DFT results

Q: What does r2SCAN+U give for CoCm2(SO4)2(TeO3)2 in P-1?
A: The computed minimum direct energy gap is 3.69 eV and the computed Eg^SOC is 3.43 eV.

Task: estimate the AM05 result for PrLuSe3 in Cmcm (remark: 4f levels left out).
Answer: computed minimum direct energy gap 0.76 eV

Q: What does r²SCAN give for BaYBS4 in P21/m?
A: The computed minimum direct energy gap is 2.43 eV.

Q: What does HSE06 give for alpha-PbO2-type SnO2 in Pbcn?
A: The computed minimum direct energy gap is 3.13 eV and the computed Eg^SOC is 3.14 eV.
When SnO2 (Pbcn) is measured, the band gap is 3.74 eV (film, optical transmission).

Task: estimate the r2SCAN+rVV10 result for C12H13N3O4S in P-1.
Answer: computed minimum direct energy gap 1.28 eV

Q: What does HSE06 give for AgAuSiSe3 in P21/c?
A: The computed minimum direct energy gap is 2.03 eV.

Q: What does HSE06 give for Hf2Ta2O9 in Amm2?
A: The computed minimum direct energy gap is 4.98 eV and the computed Eg^SOC is 4.25 eV.

Q: What does HSE06 give for CeAcTaN4 in Cmcm?
A: The computed minimum direct energy gap is 1.28 eV, the computed Eg^SOC is 1.17 eV and the computed lowest direct bandgap including spin-orbit interaction is 1.17 eV.

Task: estimate the r²SCAN result for Sr3MgH8 in P63mc.
Answer: computed minimum direct energy gap 3.92 eV

Q: What does HSE06 give for Ba8Bi5F in I-4?
A: The computed minimum direct energy gap is 0.87 eV, the computed Eg^SOC is 0.42 eV and the computed lowest direct bandgap including spin-orbit interaction is 0.42 eV.

Task: estimate the HSE06 result for KSrPuO4 in Cm.
Answer: computed minimum direct energy gap 2.92 eV

Q: What does HSE06 give for 6H-perovskite Ba3YbRu2O9?
A: The computed minimum direct energy gap is 1.51 eV.

Q: What does HSE06 give for Li4AlTcO6 in C2?
A: The computed minimum direct energy gap is 1.34 eV.

Task: estimate the r2SCAN+rVV10 result for C7H8MnO7 in P3221.
Answer: computed minimum direct energy gap 2.36 eV

Q: What does r2SCAN+rVV10 give for Cs3TmSc2Te6 in C2/m (remark: 4f levels left out)?
A: The computed minimum direct energy gap is 1.75 eV, the computed Eg^SOC is 0.91 eV and the computed lowest direct bandgap including spin-orbit interaction is 1.46 eV.

Task: estimate the HSE06 result for Sr3Fe2RhO9 in P-3m1.
Answer: computed minimum direct energy gap 0.76 eV